Computed values

Ga2YN3 (space group I-4m2) by PET-OMAD-S (machine-learned potential) -> mean atomic volume 13.3 Å³/atom
rock-salt ZrN (space group Fm-3m) by DFT-PBE -> mean atomic volume 12.2 Å³/atom [experiment: volume 11.99 Å³/atom (diffraction)]
SrZnSiTe4 (space group I222) by r²SCAN+rVV10 -> mean atomic volume 32.1 Å³/atom
fcc Pt by DFT-PBEsol -> mean atomic volume 15.0 Å³/atom [experiment: volume 15.09 Å³/atom (diffraction)]
cubic CdF2 by DFT-PBE -> mean atomic volume 13.8 Å³/atom [experiment: volume 13.03 Å³/atom (diffraction)]
CaLaMg2 (space group Fm-3m) by DFT-PBEsol -> mean atomic volume 30.1 Å³/atom
CuAu-ordered InGaSb2 (space group P-4m2) by PET-OMAD-S (machine-learned potential) -> mean atomic volume 31.5 Å³/atom
Ti3SnC2 MAX phase (space group P6_3/mmc) by DFT (r2SCAN) -> mean atomic volume 13.3 Å³/atom
LaBeN2 (space group Immm) by DFT (r2SCAN) -> mean atomic volume 13.2 Å³/atom
orthorhombic SnCl2 (space group Pnma) by DFT (r2SCAN) -> mean atomic volume 27.9 Å³/atom [experiment: volume 26.49 Å³/atom (diffraction)]
D022-Mn3Ga (space group I4/mmm) by DFT-PBE -> mean atomic volume 12.7 Å³/atom
CrB-type SrSi (space group Cmcm) by r²SCAN+rVV10 -> mean atomic volume 27.4 Å³/atom [experiment: volume 27.64 Å³/atom (diffraction)]
Cs2NiH6 (space group Fm-3m) by r²SCAN+rVV10 -> mean atomic volume 18.2 Å³/atom
CoSiF8 (space group C2/m) by r²SCAN+U -> mean atomic volume 11.5 Å³/atom
Ba3Mg4Cd2Sb6 (space group P-3m1) by DFT-PBE -> mean atomic volume 33.0 Å³/atom
Cr3Si-type Mo3Al by DFT (r2SCAN) -> mean atomic volume 15.1 Å³/atom
PbH2 (space group P4_2/mnm) by DFT (LDA) -> mean atomic volume 14.0 Å³/atom
K2Sn(CO3)2 (space group R-3m) by r²SCANh -> mean atomic volume 14.6 Å³/atom
Ba2CoSbO6 (space group P4mm) by hybrid DFT (HSE06) -> mean atomic volume 13.3 Å³/atom
Li5NiSb2 (space group P-6m2) by DFT (r2SCAN) -> mean atomic volume 18.1 Å³/atom
MnFeIr4 (space group P4/mmm) by DFT (r2SCAN) -> mean atomic volume 13.7 Å³/atom
Zn3S2F2 (space group I-4m2) by DFT (r2SCAN) -> mean atomic volume 16.9 Å³/atom
MoRu2Al (space group Fm-3m) by AM05 -> mean atomic volume 13.9 Å³/atom
CsGeH3 (space group P2_1/m) by DFT (r2SCAN) -> mean atomic volume 21.8 Å³/atom